Simulation summary

Compound; Space group; Case; Theory; Volume per atom [Å³ per atom]; experiment
tetragonal ZrO₂; -; ε_[001] = -1%, uniaxial; DFT-LDA; 10.7; unstrained ZrO2 (P42/nmc): volume 11.16 Å³/atom (diffraction)
Se2O3F2; P-1; -; r²SCAN+rVV10; 14.4; -
Zr₆CuZn₅; Immm, no. 71; -; r²SCAN; 18.2; -
CaRh₆GeAs₃; P6̄m2, no. 187; -; r²SCAN; 15.5; -
NaAgO; I4/mmm, no. 139; -; r²SCAN; 17.0; volume 17.43 Å³/atom (diffraction)
Cs2Ni3S4; Fmmm; -; r²SCAN; 24.6; -
RhAlCl6; C2; -; SevenNet-0+D3(BJ) (machine-learned potential); 22.4; -
YCuSn; P4/nmm, no. 129; -; PET-OMat-S (machine-learned potential); 22.2; -
C₁₂H₁₀Br₂O₆; P2₁/c, no. 14; -; r²SCAN+rVV10; 11.3; volume 11.84 Å³/atom (150 K, diffraction)
Y3IrPdAgIn3; P-6; -; r²SCAN; 22.1; -
Cs₃Ce₃SnS₈; R3̄m, no. 166; -; r²SCAN+rVV10; 32.0; -
Ni2P; P-62m; -; GGA-PBEsol; 10.8; volume 11.17 Å³/atom (diffraction)
La₄Ag₃Zn; Pmm2, no. 25; -; r²SCAN; 28.4; -
Cs2NaAgF6; Fm-3m; -; r²SCAN; 17.3; -
Ta₂RuPt; C2/m, no. 12; -; r²SCAN; 16.1; -
Sr₆Bi₂Ga₁₂O₂₇; R3, no. 146; -; r²SCAN; 14.7; -
Sr₂₄SnGe₇O₄₀; Imm2, no. 44; -; r²SCANh; 14.9; -
YLuSbTe; C2/m, no. 12; -; HISS; 28.6; -
TiRhGa; P63/mmc; -; GGA-PBEsol; 14.2; -
SrTi2O5; Pmmn; -; HSE; 13.9; SrTi2O5 (Cmm2): volume 24.65 Å³/atom (diffraction)
cubic perovskite KCoF₃; -; -; optB88-vdW; 13.5; volume 13.49 Å³/atom (diffraction)
Ti₆Co₂Pt; Immm, no. 71; -; r²SCAN; 15.3; -
Nb₅Ga₆; Cmmm, no. 65; -; PET-MAD-S 1.6 (machine-learned potential); 16.5; -
ZrTiNiSi₃; Amm2, no. 38; -; DFT-LDA; 14.5; -